orthorhombic Mn2N [Pnnm, orthorhombic] by SevenNet-0 (machine-learned potential) -> volume 9.9 Å³ per atom
rutile SnO2 [P42/mnm] by DFT-LDA -> volume 11.9 Å³ per atom [experiment: volume 11.91 Å³/atom (diffraction)]